First-principles data

* monoclinic AlZnMg3 (space group C2/m): r2SCAN meta-GGA formation enthalpy 0.02 eV atom⁻¹
* orthorhombic Lu2EuO4 (space group Pnma): r2SCAN meta-GGA total magnetic moment per atom 0.00 μB per atom [measured: saturation moment per atom 1 μB (powder, in a saturating field, 1.8 K, SQUID magnetization to 5 T)]
* Nb2MnCoSi2 (space group Pmc21): r2SCAN meta-GGA V/N 13.8 Å³/atom
* triclinic C2H2CuN3 (space group P-1): r2SCAN+rVV10 elastic stiffness C24 14.4 GPa, elastic stiffness C25 5.6 GPa, elastic stiffness C26 -30.6 GPa, elastic stiffness C34 14.7 GPa, elastic stiffness C35 22.0 GPa, elastic stiffness C36 -36.3 GPa
* Ir2CuZn (space group P4mm), -1.5% uniaxial strain along [100]: DFT-LDA electronic DOS in a window of about ±0.2 eV centered on the Fermi energy 0.696 states/eV per atom, ⟨vF⟩ 3.779 10⁵ m/s, strain energy 2.526 meV atom⁻¹, tension-positive uniaxial stress -4.395 GPa
* vacancy-ordered double perovskite PtRb2Cl6: DFT-LDA computed band-gap energy 1.56 eV
* cubic Na3SbTe3 (space group P2_13): r2SCAN+rVV10 elastic stiffness C11 30.2 GPa, elastic stiffness C12 12.6 GPa, elastic stiffness C44 10.3 GPa
* tetragonal BaSi2As2 (space group P4_2mc), temperature: 300 K: r2SCAN+rVV10 100 × F_cubic/F_harmonic at classical thermal displacements 18, % of heat-carrying phonon scattering from 4ph processes 6, coherences' conductivity κC as a percentage of total lattice thermal conductivity 5
* monoclinic RuCoAs6 (space group C2/m): r2SCAN meta-GGA DOS at EF 0.43 per eV per atom
* orthorhombic La2SbN (space group Pnma): r2SCAN+rVV10 E(VB) − E(VB−1) 0.00 eV
* Na3LaMn3O3(AsO4)3 (space group P63/m): r2SCAN+U valence band edge splitting ΔEv between spin channels 1.43 eV, opposite-spin conduction band edge above the CBM 1.41 eV
* monoclinic Pt3CuCo4 (space group Cm): DFT (PBEsol) average distance from the Cu site to its 13 nearest neighbors 2.660 Å
* Mg2Pd (space group Fd-3m): r2SCAN meta-GGA Mg phonon band center 218 cm^-1, Pd phonon band center 103 cm^-1
* orthorhombic CrB(010) on top of rhombohedral KErS2(10-14): r2SCAN+rVV10 minimum interfacial distance 2.38 Å, interface dipole potential 1.10 eV
* triclinic Fe2KCl6 (space group P-1): HSE06 hybrid DFT largest magnitude of the magnetisation integrated over one Fe-centred atomic sphere 3.97 μB, largest magnitude of the magnetisation integrated over one Cl-centred atomic sphere 0.17 μB
* hexagonal CrSc2C3 (space group P6_3/mmc): DFT (PBEsol) V/N 10.9 Å³/atom [measured: CrSc2C3 (Pbam): volume 11.17 Å³/atom (diffraction)]
* Pnma Sb2S3(100) on Cc Cu2SiSe3(010): r2SCAN+rVV10 with HSE06 band edges barrier height for holes going from the film to the substrate -1.04 eV, barrier height for electrons going from the substrate to the film -0.67 eV
* orthorhombic AuPdYLa (space group Amm2): r2SCAN meta-GGA formation enthalpy -0.89 eV atom⁻¹
* rhombohedral CoLa2Sr (space group R-3m): r2SCAN meta-GGA PDOS(EF) of strontium 4d orbitals per eV per atom of Sr 0.82, PDOS(EF) of lanthanum 5d orbitals per eV per atom of La 0.65, PDOS(EF) of lanthanum 4f orbitals per eV per atom of La 0.056, PDOS(EF) of cobalt 3d orbitals per eV per atom of Co 0.22
* CaCoSi2 (space group Cmcm): r2SCAN meta-GGA modulus of the cobalt nuclear quadrupole coupling e²Qq/h 34.8 MHz, highest NQR transition frequency for Co 7.41 MHz, Vzz(Si) 3.79 ×10²¹ V/m², ηQ(Si) 0.17
* La2Ni2Zn (space group C2/m): HSE06 hybrid DFT electronic DOS in a window of about ±0.4 eV centered on the Fermi energy 0.553 states/eV per atom
* trigonal ordered Sc0.25Al0.75N (space group P3m1): HSE06 hybrid DFT computed band-gap energy 4.58 eV
* orthorhombic VK2As2 (space group Ibam): r2SCAN+rVV10 vibrational free energy at 50 K 26 meV atom⁻¹, vibrational free energy at 100 K 21 meV atom⁻¹, vibrational free energy at 200 K -3 meV atom⁻¹, vibrational free energy at 298 K -37 meV atom⁻¹, vibrational free energy at 600 K -187 meV atom⁻¹, vibrational free energy at 1000 K -444 meV atom⁻¹
* monoclinic Cu2SiS3(010)/fluorite-type UN2(110) heterostructure: r2SCAN+rVV10 with HSE06 band edges barrier height for holes going from the film to the substrate 0.49 eV, barrier height for electrons going from the substrate to the film 1.65 eV
* RbTl2TaF8 (space group P2/m): r2SCAN meta-GGA formation enthalpy -2.91 eV atom⁻¹
* monoclinic RbTaO3 (space group C2/m), Pm on Rb's site, site 4i at 0.34 0 0.26, in the growth that favours it most: r2SCAN with HSE06 band edges (remark: further charges may be stable) formation energy in the +2 charge state with the Fermi level at the valence band maximum -6.54 eV
* hexagonal W2VNaS6 (space group P6_3/mcm): r2SCAN+rVV10 rigidity modulus 34 GPa, Young's modulus 84 GPa
* monoclinic HfWTe4 (space group Cm): rev-vdW-DF2 electronic DOS in a window of about ±0.2 eV centered on the Fermi energy 0.662 states/eV per atom
* BaSbSe2F (space group P-1): r2SCAN+rVV10 closest Sb–Se contact distance 2.51 Å, closest Ba–F contact distance 2.66 Å
* monoclinic Rh4La8Ca (space group C2/m): r2SCAN meta-GGA elastic stiffness C11 50.2 GPa, elastic stiffness C12 23.1 GPa, elastic stiffness C13 17.8 GPa, elastic stiffness C22 59.7 GPa, elastic stiffness C23 26.9 GPa, elastic stiffness C33 45.2 GPa
* cubic Zn3Hf (space group Pm-3m): r2SCAN meta-GGA rigidity modulus 40.4 GPa, Young's modulus 108 GPa, Poisson's coefficient ν 0.34, density 9.74 g cm⁻³, inverse volume compressibility 113 GPa, universal elastic anisotropy (AU) 5.7
* monoclinic AlZr2Si2 (space group C2/c): r2SCAN meta-GGA per-atom electron population of the occupied Zr(4d) states 3.3, normalized first moment of the occupied Zr 4d projected density of states about EF -2.63 eV, per-atom electron population of the occupied Al(3p) states 2.2, normalized first moment of the occupied Al 3p projected density of states about EF -4.65 eV, per-atom electron population of the occupied Si(3p) states 2.9, normalized first moment of the occupied Si 3p projected density of states about EF -4.19 eV